DFT results

When PbB₂O₃F₂ (space group P31m) (calculated at 300 K) is calculated with DFT-r2SCAN, the phonon frequency below which 50% of the heat is carried for a grain size of 100 nm is 167 cm⁻¹ and the phonon frequency below which 90% of the heat is carried for a grain size of 100 nm is 577 cm⁻¹.

We ran DFT-r2SCAN on the B_Al–Hᵢ pair in AlN and found that its metastable donor level (+/0) above Ev is 3.72 eV and its metastable acceptor level (0/-) above Ev is 2.94 eV.

When Oᵢ in MgCrO₄ (space group Cmcm) (μi fixed by the host's decomposition phases) is calculated with r²SCAN with HSE06 band edges, the energy of formation for net charge +2 with the electron chemical potential at the VBM is 1.68 eV, the energy of formation for net charge +1 with the electron chemical potential at the VBM is 1.55 eV, the energy of formation for net charge 0 with the electron chemical potential at the VBM is 2.76 eV, the energy of formation for net charge -1 with the electron chemical potential at the VBM is 6.75 eV and the energy of formation for net charge -2 with the electron chemical potential at the VBM is 11.08 eV.

We ran DFT-r2SCAN on La6IrO12 (space group R-3) and found that its modulus of elasticity in shear is 52 GPa and its elastic modulus is 138 GPa.

When K3TbGe3O8(OH)2 (space group Pnma) is calculated with DFT-r2SCAN, the b-axis electron effective mass is 0.48 mₑ, the electron effective mass along c is 0.48 mₑ and the electron effective mass along a is 0.49 mₑ.

We ran r²SCAN+rVV10 on cubic cesium hexachlorostannate (111) on top of cubic cesium tellurium chloride (111) and found that its work of separation is 0.317 J/m2, its minimum interfacial distance is 3.66 Å and its interface dipole barrier is -0.0535 eV.

When MnSc₂O₄ (space group Fd3̄m) is calculated with r²SCAN+U, the E_hull is 0.0 meV/atom and the calculated density is 4.01 g/cc.

When LaTiSbO₆ (space group P312) is calculated with DFT-r2SCAN, the Ti NQCC (absolute value) is 7.04 MHz, the position of the highest-frequency peak in the titanium NQR spectrum is 1.51 MHz, the Vzz at the Sb nucleus is 1.67 ×10²¹ V/m², the EFG asymmetry (Sb) is 0.00, the Sb NQCC (absolute value) is 21.9 MHz and the position of the highest-frequency peak in the antimony NQR spectrum is 6.56 MHz.

When BaZn₂AlSn (space group I4mm) is calculated with DFT-PBEsol (remark: without LO-TO splitting), the highest optical phonon frequency at Γ is 256 cm⁻¹.

We ran r²SCAN with HSE06 band edges on Mg5Ga2 on Si(111) (remark: this method failed its lab check) and found that its electron barrier height is 0.48 eV and its hole barrier height is 0.64 eV.

We ran DFT-HSE06 on the S_O–V_O pair in α-quartz SiO₂ (remark: S_O–v_O(-2) has rearranged away from the named sites; the host may rearrange around S_O–v_O(-2); shallow levels aren't counted) and found that its most negative stable charge state is -2 e.

We ran DFT-PBEsol on ordered In₀.₈Ga₀.₂P₀.₂Sb₀.₈ (space group R3m) and found that its lowest zone-center optical phonon frequency (negative if imaginary) is 26.15 cm⁻¹.

When Pd₄AuTe (space group Cmmm) is calculated with DFT-r2SCAN, the DOS(EF) is 0.44 per eV per atom.

We ran DFT-r2SCAN on Ba2YCu3O7 (space group Pmmm) and found that its C44 is 58.0 GPa, its C55 is 47.2 GPa and its C66 is 97.1 GPa.

We ran DFT (LDA) on CaSnS₂ (space group P4/mmm) (remark: without LO-TO splitting) and found that its highest optical phonon frequency at Γ is 236 cm⁻¹.

We ran r²SCAN+rVV10 on Cs₃Rb₂BaBr₆ (space group C2/m) and found that its DOS(EF) is 0.36 per eV per atom.

We ran r²SCAN+U on Ni₂(SO₄)₃ (space group R3̄) and found that its C15 is 0.0 GPa.

We ran DFT-HSE06 on PdSi3P4 (space group I-42m) and found that its calculated maximum gap around the Fermi energy is 0.964 eV and its calculated HOMO-LUMO gap is 0.964 eV.

We ran r²SCAN+rVV10 on glassy (ZrO₂)₀.₆₂₅(Bi₂O₃)₀.₂₅(TiO₂)₀.₁₂₅ (remark: a learned potential made the glass) and found that its mean Born effective charge of bismuth is 4.20 e, its mean Born effective charge of oxygen is -2.65 e, its mean Born effective charge of titanium is 4.96 e and its mean Born effective charge of zirconium is 5.25 e.

We ran DFT-r2SCAN on ordered Cd₁.₅Zn₁.₅B₂O₆ (space group R3) and found that its E_hull is 28 meV/atom, its atomization energy per atom is 5.01 eV atom⁻¹ and its calculated density is 5.06 g/cc.

When Ag₂AsS₃ (space group Imm2) ((100)-plane biaxial strain: -4.5%) is calculated with PET-OMat-S (machine-learned potential), the lowest zone-center optical phonon frequency (negative if imaginary) is 41.27 cm⁻¹.

When a random solid solution of Zn(InₓAl₁₋ₓ)₂Te₄ (x = 0.25) (space group I4̄) is calculated with DFT-HSE06, the bandgap to the lowest conduction state at the zone-edge wave vector (0.5, 0.5, 0) is 2.54 eV.

We ran r²SCAN shifted to the HSE06 gap on ordered Cs₀.₅Li₀.₅GdO₂ (space group Cmcm) and found that its refractive index extrapolated to infinite wavelength is 1.93, its ε_inf is 3.72, its RI at 589 nm is 1.96, its Δn (long-wavelength limit) is 0.033, its Δn at 589 nm is 0.036 and its Abbe coefficient is 38.

When RbSrNpCl₆ (space group P3̄1c) is calculated with r²SCAN+U, the Np–Cl nearest-neighbor distance is 2.77 Å, the Sr–Cl nearest-neighbor distance is 2.90 Å and the Rb–Cl nearest-neighbor distance is 3.32 Å.

When chalcopyrite CdSnP₂ (calculated at 600 K) is calculated with r²SCAN+rVV10, the phonon frequency at which cumulative κ_lat reaches 50% of the total is 37 cm⁻¹ and the phonon frequency at which cumulative κ_lat reaches 90% of the total is 94 cm⁻¹.

We ran DFT-HSE06 on the Al_La–Hᵢ pair in hexagonal La₂O₃ and found that its metastable donor level (+/0) above Ev is 4.70 eV, its metastable donor level (+/0) below Ec is 0.61 eV, its metastable acceptor level (0/-) above Ev is 2.53 eV and its metastable acceptor level (0/-) below Ec is 2.78 eV.

We ran DFT-r2SCAN on Rh5Zn (space group P4/mmm) and found that its interband part of Im ε(ω) at a photon energy of 3 eV is 17 and its interband part of Im ε(ω) at a photon energy of 5 eV is 4.7.

When F-43m BAs(111)A on I41/amd HfSiO4(100), fit 2 is calculated with r²SCAN+rVV10, the work of separation is 1.50 J/m2, the minimum interfacial distance is 1.48 Å and the interface dipole barrier is 0.239 eV.

We ran DFT-r2SCAN on TmAuIn (space group P6̄2m) (remark: 4f levels left out) and found that its calculated band gap including spin-orbit coupling is 0.00 eV.

When Rb₃Mn₂F₇ (space group I4/mmm) is calculated with r²SCAN+U, the K0 is 52 GPa.

We ran r²SCAN+rVV10 on SrMgBiF (space group P4/nmm) and found that its heat of formation is -2.06 eV atom⁻¹.

We ran DFT-r2SCAN on B2 HfCo (space group Pm3̄m) and found that its V/N is 15.9 A^3/atom. Measurements on HfCo (Pm-3m) find a volume of 15.84 Å³/atom (diffraction).